First-principles data

* Ca4P6N12S (I-43m): r²SCAN static permittivity 11
* Co$_3$FeS$_8$ (R$\bar{3}$): r2SCAN with spin–orbit coupling orbital moments (spins along c, Fe) -0.001 μB
* amorphous Al$_{25}$Hf$_{12.5}$O$_{62.5}$, S-for-O substitution, mean across sites: HSE06 (remark: this method failed its lab check; a learned potential made the glass) transition level above valence band (+2/+1) 2.53 eV, transition level below conduction band (+2/+1) 3.21 eV, transition level above valence band (+1/0) 1.55 eV, transition level below conduction band (+1/0) 4.18 eV, transition level above valence band (+2/0) 2.04 eV, transition level below conduction band (+2/0) 3.69 eV
* lanthanum tantalate (LaTaO$_4$) (C2/c): r²SCAN rms displacement at 298 K (O, a) 0.086 Å, rms displacement at 298 K (O, b) 0.083 Å, rms displacement at 298 K (O, c) 0.086 Å
* Ga$_8$As$_7$P (F$\bar{4}$3m), antisite P on the As sublattice, under growth conditions most conducive to the defect, on the 4a site at (0, 0, 0): r2SCAN with HSE06 band edges formation energy with Fermi level at valence band top (charge 0) 0.04 eV
* C$_{13}$H$_{15}$O$_4$P (P2$_1$): r2SCAN+rVV10 energy above hull 132 meV/atom, cohesive energy 4.93 eV/atom, density 1.49 g/cm³
* Cs4PtAs2 (R-3m): r2SCAN+rVV10 shifted to the HSE06 gap refractive index at long wavelengths 2.61, electronic permittivity 6.83, birefringence at long wavelengths 1.077, birefringence at 589 nm 1.661, onset of direct absorption at 1 per μm 1.09 eV, calculated onset above band gap 0.15 eV
* aluminum oxyfluoride (AlOF) (Pnma): HSE06 calculated band gap 7.3 eV
* orthorhombic-I hafnium oxide: HSE06, on the structure from r2SCAN, of the electrons alone, at long wavelengths birefringence in HSE06 0.046, refractive index in HSE06 2.108 [observed: HfO2 (phase not stated): refractive index = 1.95 (infrared)]
* La$_2$Ru$_3$IrGe$_4$ (P$\bar{4}$m2): r²SCAN shear modulus 72.7 GPa, Young's modulus 183 GPa, Poisson ratio 0.26, density 9.40 g/cm³, hydrostatic bulk modulus 126 GPa, universal anisotropy index 0.18
* RuC$_4$O$_4$I$_2$ (C2/c): r2SCAN+rVV10 shifted to the HSE06 gap refractive index at long wavelengths 1.97, electronic permittivity 3.88, refractive index at 589 nm 2.06, birefringence at long wavelengths 0.187, birefringence at 589 nm 0.261, Abbe number 13
* CdSb-type zinc monoarsenide: r²SCAN lattice constant a 5.677 Å, lattice constant b 7.240 Å, lattice constant c 7.561 Å, density 5.997 g/cm³, mean distance to the nearest neighbour 2.447 Å, shortest distance from As to its first shell of neighbours 2.426 Å [observed: a = 5.677, b = 7.28, c = 7.559 Å (X-ray diffraction, on the paper's own axes)]
* La3Fe2Si7 (Cmmm): r²SCAN density 5.30 g/cm³
* MgMnF$_6$ (R$\bar{3}$): HSE06 sizes of the largest moments within atomic spheres (Mn) 2.52 μB
* Ga$_2$SiS (I$\bar{4}$2d): r²SCAN shear modulus 40.9 GPa, Young's modulus 102 GPa, Poisson ratio 0.25, density 3.85 g/cm³, hydrostatic bulk modulus 68.8 GPa, universal anisotropy index 0.55
* YCo$_5$P$_3$ (Pnma): r²SCAN energy of formation -0.8 eV per atom